First-principles data

At the hybrid DFT (HSE06) level, ZnAg3Li3F8 (R-3m, no. 166) shows a theoretical minimum direct band gap of 3.87 eV, a bandgap calculated with spin–orbit coupling (SOC) of 3.75 eV and a theoretical smallest direct gap including spin–orbit coupling (SOC) of 3.75 eV.
At the hybrid DFT (HSE06) level, SnBaP2 (I-42d, no. 122) shows a theoretical minimum direct band gap of 1.67 eV, a bandgap calculated with spin–orbit coupling (SOC) of 1.42 eV and a theoretical smallest direct gap including spin–orbit coupling (SOC) of 1.67 eV.
According to hybrid DFT (HSE06), C14H18Br2N2O2 (P2_1/c, no. 14) has a theoretical minimum direct band gap of 3.72 eV and a bandgap calculated with spin–orbit coupling (SOC) of 3.72 eV.
According to hybrid DFT (HSE06), TiMoTe3F (P3m1) has a theoretical minimum direct band gap of 1.47 eV and a bandgap calculated with spin–orbit coupling (SOC) of 0.71 eV.
According to hybrid DFT (HSE06), PbGd2Br2 (P-3m1) has a theoretical minimum direct band gap of 0.81 eV.
According to HSE06+D3, ThPbO4 (P2_1/c, no. 14) has a theoretical minimum direct band gap of 2.67 eV, a bandgap calculated with spin–orbit coupling (SOC) of 2.45 eV, a density of 9.87 g/cc and an energy above the lowest-energy combination of other phases of 71 meV per atom.
At the hybrid DFT (HSE06) level, K2Zn5As4 (Cmcm) shows a theoretical minimum direct band gap of 1.50 eV.
According to hybrid DFT (HSE06), PmNd2Li3Se6 (C2/m, no. 12) (remark: 4f levels left out) has a theoretical minimum direct band gap of 2.69 eV.
According to hybrid DFT (HSE06), C14H18ClNO2 (P-1, no. 2) has a theoretical minimum direct band gap of 4.74 eV and a bandgap calculated with spin–orbit coupling (SOC) of 4.72 eV.
According to hybrid DFT (HSE06), TaNaO2 (P6_3/mmc, no. 194) has a theoretical minimum direct band gap of 2.38 eV.
At the DFT (r2SCAN) level, Li7N2I (R3m, no. 160) shows a theoretical minimum direct band gap of 2.41 eV and a bandgap calculated with spin–orbit coupling (SOC) of 2.38 eV.
According to hybrid DFT (HSE06), AuCa3I5 (P-3m1, no. 164) has a theoretical minimum direct band gap of 2.11 eV and a bandgap calculated with spin–orbit coupling (SOC) of 0.94 eV.
At the hybrid DFT (HSE06) level, orthorhombic BeSiN2 (Pna21) shows a theoretical minimum direct band gap of 6.67 eV.
At the GW (G₀W₀@r2SCAN) level, Al2InAs3 (Cc, no. 9) shows a theoretical minimum direct band gap of 2.25 eV, a quasiparticle weight at the valence band maximum of 0.78, a quasiparticle weight at the conduction band minimum of 0.79, a bandgap calculated with spin–orbit coupling (SOC) of 2.15 eV and a theoretical smallest direct gap including spin–orbit coupling (SOC) of 2.15 eV.
According to hybrid DFT (HSE06), C11H16N6O6 (P-1) has a theoretical minimum direct band gap of 4.65 eV and a bandgap calculated with spin–orbit coupling (SOC) of 4.63 eV.
According to rev-vdW-DF2, TiMg2S4 (Cmmm, no. 65) has a theoretical minimum direct band gap of 0.53 eV.
At the hybrid DFT (HSE06) level, Rb2Y2TeSe3 (P3m1) shows a theoretical minimum direct band gap of 2.91 eV, a bandgap calculated with spin–orbit coupling (SOC) of 1.72 eV and a theoretical smallest direct gap including spin–orbit coupling (SOC) of 2.66 eV.
At the r2SCAN+U level, NiLi5Si2O8 (C2, no. 5) shows a theoretical minimum direct band gap of 1.44 eV.
In experiments on Zn3V2O8 (Cmce), the band gap is 2.96 eV (powder, UV-vis absorption edge with integrating sphere). At the DFT (r2SCAN) level, alpha-zinc orthovanadate shows a theoretical minimum direct band gap of 3.12 eV.
At the hybrid DFT (HSE06) level, La3BiS6 (R-3) shows a theoretical minimum direct band gap of 3.21 eV.
Experimentally, V5O9 (P-1) has a band gap of 0.2 eV. According to hybrid DFT (HSE06), Magnéli phase V5O9 (P-1) has a theoretical minimum direct band gap of 0.89 eV.
Measurements on ZnSiAs2 (I-42d) find a smallest direct gap of 2.13 eV (300 K, A transition, electroreflectance). According to r2SCANh, chalcopyrite zinc silicon arsenide (I-42d, no. 122) has a theoretical minimum direct band gap of 1.87 eV.
At the hybrid DFT (HSE06) level, Li2CdC2O6 (R-3, no. 148) shows a theoretical minimum direct band gap of 6.10 eV and a bandgap calculated with spin–orbit coupling (SOC) of 5.21 eV.
According to hybrid DFT (HSE06), cesium tetrathiotungstate (Pnma, no. 62) has a theoretical minimum direct band gap of 3.00 eV.